1. BaSn$_{2}$Bi$_{2}$ (#166): r2SCAN+rVV10 volume 35.6 Å³ per atom
2. AgPtAuO4 (Imma): r2SCAN meta-GGA mean Bader basin volume (Ag) 20.4 Å³, mean Bader basin volume (Pt) 12.6 Å³, mean Bader basin volume (Au) 17.5 Å³, mean Bader basin volume (O) 11.2 Å³
3. Ba$_{3}$ZrSn$_{2}$O$_{9}$ (#164): HSE06 hybrid DFT electronic permittivity 4.09, refractive index 2.02, birefringence 0.001, reflectance below the gap 0.114, electronic polarisability 26.1 Å³ per formula unit
4. Zr$_{6}$PtC$_{4}$ (#63): r2SCAN meta-GGA states at the Fermi level 0.29 per eV per atom
5. CrS (P63/mmc), -1.2% biaxial strain in the (0001) plane: DFT-LDA energy relative to the unstrained cell 2.007 meV/atom, mean in-plane stress, positive in tension -1.553 GPa
6. HfNiSi$_{3}$ (#10), -1.6% (100) biaxial strain: r2SCAN meta-GGA calculated band gap 0.00 eV
7. Li$_{6}$TlSn$_{8}$Br$_{24}$ (1 0 0) surface (#5): r2SCAN meta-GGA surface ionization energy 6.46 eV
8. Rb$_{2}$ScF$_{5}$ (#12): r2SCAN meta-GGA elastic constant (C11) 69.8 GPa, elastic constant (C12) 26.8 GPa, elastic constant (C13) 17.4 GPa, elastic constant (C22) 67.3 GPa, elastic constant (C23) 18.5 GPa, elastic constant (C33) 51.1 GPa
9. Cs2Li2CeS4 (C2/m): r2SCAN with spin–orbit coupling valence spin splitting 0.00 meV, valence spin splitting coefficient α 0.00 eV Å, conduction spin splitting 0.00 meV, conduction spin splitting coefficient α 0.00 eV Å
10. ZrHfSnSe$_{6}$ (#156): MGGAC electron effective mass 0.52 electron masses
11. NaDyS$_{2}$ (#166), electrons in the conduction band: HSE06 hybrid DFT Seebeck coefficient at 600 K (doping 1e+18 per cm³) -619 μV/K, Seebeck coefficient at 600 K (doping 1e+19 per cm³) -422 μV/K, Seebeck coefficient at 600 K (doping 1e+20 per cm³) -230 μV/K, Seebeck coefficient at 600 K (doping 1e+21 per cm³) -80 μV/K
12. epsilon-Cu$_{3}$Sn (#63): r2SCANh volume 14.0 Å³ per atom; vs measured: volume = 14.29 Å³/atom (293 K, diffraction)
13. MnRhPtCu (F-43m): r2SCAN meta-GGA magnetic moment 0.00 μB per atom
14. Mg$_{2}$LaTaSe$_{6}$ (#148): GAM (remark: without LO-TO splitting) highest zone-center phonon 218 cm⁻¹
15. Hf$_{2}$Ta$_{2}$Rh (#139): r2SCAN meta-GGA electrons per atom (filled shells, Hf 5d) 3.0, band centre from the Fermi level (filled shells, Hf 5d) -2.14 eV, electrons per atom (filled shells, Ta 5d) 4.1, band centre from the Fermi level (filled shells, Ta 5d) -1.64 eV, electrons per atom (filled shells, Rh 4d) 8.3, band centre from the Fermi level (filled shells, Rh 4d) -3.01 eV
16. Pd$_{8}$Sn$_{2}$S (#71): r2SCAN meta-GGA states at the Fermi level per eV per atom of its element (Pd 4d) 0.24, states at the Fermi level per eV per atom of its element (Sn 5s) 0.055, states at the Fermi level per eV per atom of its element (Sn 5p) 0.39, states at the Fermi level per eV per atom of its element (S 3p) 0.21
17. Tb$_{5}$Ge$_{3}$B (#193): r2SCAN meta-GGA states at the Fermi level per eV per atom of its element (Tb 5d) 0.86, states at the Fermi level per eV per atom of its element (Ge 4s) 0.011, states at the Fermi level per eV per atom of its element (Ge 4p) 0.44, states at the Fermi level per eV per atom of its element (B 2p) 1.15
18. K$_{4}$TlInCl$_{6}$ (#12), +1.5% (010) biaxial strain: CAM-B3LYP calculated band gap 7.05 eV
19. V3Rh2Pt (Imma): r2SCAN meta-GGA elastic constant (C44) 140 GPa, elastic constant (C55) 193 GPa, elastic constant (C66) 142 GPa
20. ZnBe$_{2}$S$_{3}$ (#43), substitutional N on the S site (N$_\text{S}$), 16b position, fractional coordinates 0.02, 0.42, 0.62, optimal growth conditions for forming the defect: r2SCAN with HSE06 band edges formation energy with Fermi level in mid gap 1.18 eV
21. GdScZn$_{4}$ (#191): r2SCAN meta-GGA mean Bader basin volume (Gd) 19.8 Å³, mean Bader basin volume (Sc) 11.7 Å³, mean Bader basin volume (Zn) 20.4 Å³
22. Mg$_{3}$Nb$_{2}$O$_{8}$ (#64), electrons in the conduction band: r2SCAN with spin–orbit coupling Seebeck coefficient at 900 K (doping 1e+18 per cm³) -831 μV/K, Seebeck coefficient at 900 K (doping 1e+19 per cm³) -633 μV/K, Seebeck coefficient at 900 K (doping 1e+20 per cm³) -435 μV/K, Seebeck coefficient at 900 K (doping 1e+21 per cm³) -241 μV/K
23. UIrSi$_{3}$ (#107): r2SCAN meta-GGA permittivity at 633 nm (ε1) 8.5, permittivity at 633 nm (ε2) 22
24. NdCrO3 (Pnma), at 600 K: r2SCAN+U lattice thermal conductivity 4.3 W/(m K), isotopically pure lattice thermal conductivity 4.3 W/(m K), lattice thermal conductivity in 100 nm grains 3.0 W/(m K), lattice thermal diffusivity 1.3 mm²/s, isochoric heat capacity 3.34 MJ/(m³ K), heat capacity weighted anharmonic linewidth percent of frequency 3.6